Compound  Space group  System  Theory  Remark  Calculated band gap E_g [eV]  observed
HfZr2Ni2Pd2Sb4  Pm  -  HSE06 hybrid DFT  -  0.00  -
FrVP2S7  C2  -  HSE06 hybrid DFT  -  2.43  -
Ga5B2As4Sb3  R3m  -  HSE06 hybrid DFT  -  0.00  -
BaBS3  P1  -  HSE06 hybrid DFT  -  2.63  -
BaPm2PdO5  P4/mbm  -  HSE06 hybrid DFT  4f levels left out  4.07  -
BaIrAs  P2_13  -  HSE06 hybrid DFT  -  0.00  -
AuIn2GaO5  P-3m1  -  r2SCAN meta-GGA  -  0.21  -
NbVMo2(110) surface  Fm-3m  6.6 Å slab  HISS+SOC  -  0.00  -
CuC4N6  P4_2/mnm  at the lattice parameters of MnC4N6  DFT-LDA  -  0.59  -
monoclinic Lu2O3  -  -  LC-ωPBE  -  11.02  Lu2O3 (Ia-3): band gap 5.5 eV (optical edge)
LuTaS4  C2/c  +1.5% uniaxial strain along [001]  HSE12+SOC  -  1.52  -
Bi2MoO6  P4_2/mnm  -  HSE06 hybrid DFT  -  1.60  Bi2MoO6 (orthorhombic gamma (Aurivillius), Pca21): band gap 2.64 eV (powder, UV-visible diffuse reflectance)